Experiment gives Na2MgSn (P63/mmc, 8 atoms per cell, single crystal, single-crystal X-ray diffraction) a unit cell volume of 223 Å³.
Experiment gives HfRh (Pm-3m, 2 atoms per cell, experimental value quoted from Pearson's Handbook) a unit cell volume of 34 Å³.
Experiment gives GdTiGe (P4/nmm, 6 atoms per cell, diffraction) a unit cell volume of 128 Å³.
Experiments find that ErZn (CsCl type, Pm-3m, 2 atoms per cell, 298 K) has a unit cell volume of 44 Å³.
Experiments find that HfRh3 (Cu3Au type, Pm-3m, Z = 1) has a unit cell volume of 60 Å³.
Experiment gives OsTe2 (pyrite type (C2), Pa-3, 12 atoms per cell) a unit cell volume of 262 Å³.
Experiment gives Eu4C2N4F5 (P-421c, Z = 8, 294 K, diffraction) a unit cell volume of 1680 Å³.
Experiments find that CoCr2O4 (spinel, Fd-3m, 56 atoms per cell) has a unit cell volume of 579 Å³.
Experiments find that KCuUSe3 (Cmcm, Z = 4, single crystal, 296 K, single-crystal X-ray diffraction) has a unit cell volume of 634 Å³.
Experiments find that Cr2CuO4 (I41/amd, Z = 4, powder, 199 K, neutron diffraction) has a unit cell volume of 282 Å³.
Experiment gives Gd2Fe17 (Th2Zn17 type, R-3m, hexagonal axes, Z = 3, powder, annealed at 1050 C, Debye-Scherrer X-ray diffraction) a unit cell volume of 785 Å³.
Experiment gives Ba4Ir3O10 (Cmce, Z = 4, diffraction) a unit cell volume of 1020 Å³.
Experiment gives AlPd5I2 (I4/mmm, 16 atoms per cell, diffraction) a unit cell volume of 321 Å³.
Experiment gives Cu5Zn8 (gamma-brass type (D8_2), I-43m, Z = 4) a unit cell volume of 700 Å³.
Experiments find that Nb3Ga (Cr3Si type, Pm-3n, 8 atoms per cell, annealed) has a unit cell volume of 138 Å³.
Experiment gives Cu7PS6 (P213, 56 atoms per cell, 293 K, powder X-ray diffraction) a unit cell volume of 904 Å³.
Experiments find that Ba2CoGe2O7 (tetragonal melilite, P-421m, 24 atoms per cell, single crystal, 300 K, single-crystal neutron diffraction) has a unit cell volume of 391 Å³.
Experiments find that MgPr (B2 (CsCl type), Pm-3m, 2 atoms per cell) has a unit cell volume of 58 Å³.
Experiments find that La2SO2 (P-3m1, Z = 1, single crystal) has a unit cell volume of 99 Å³.
Experiment gives PrN (rock salt, Fm-3m, 8 atoms per cell) a unit cell volume of 137 Å³.
Experiments find that LiYbPb (P-6m2, 9 atoms per cell, 293 K, diffraction) has a unit cell volume of 229 Å³.
Experiment gives Tl2CrO4 (Pnma, 28 atoms per cell, diffraction) a unit cell volume of 502 Å³.
Experiments find that RbIO3 (R3m, hexagonal axes, Z = 3) has a unit cell volume of 281 Å³.
Experiments find that PrH2 (Fm-3m, Z = 4) has a unit cell volume of 168 Å³.
Experiments find that FeSb (NiAs type, P63/mmc, Z = 2, precipitate in Fe-8.3 wt% Sb alloy tempered at 600 C, X-ray diffraction) has a unit cell volume of 75 Å³.
Experiments find that RbGdSe2 (R-3m, hexagonal axes, 12 atoms per cell, 153 K, X-ray diffraction) has a unit cell volume of 370 Å³.
Experiment gives DyH4I3O11 (P-1, 38 atoms per cell, 293 K, diffraction) a unit cell volume of 504 Å³.
Experiments find that RbBa2P5O15 (Pc, 46 atoms per cell, 173 K, diffraction) has a unit cell volume of 687 Å³.
Experiments find that MnGa2O4 (spinel, Fd-3m, Z = 8, X-ray diffraction) has a unit cell volume of 600 Å³.
Experiments find that BaCuP2O7 (P-1, Z = 2, diffraction) has a unit cell volume of 282 Å³.
Experiments find that TiSe2 (P-3m1, 3 atoms per cell, diffraction) has a unit cell volume of 65 Å³.
Experiments find that Mo2FeB2 (P4/mbm, 10 atoms per cell, powder) has a unit cell volume of 105 Å³.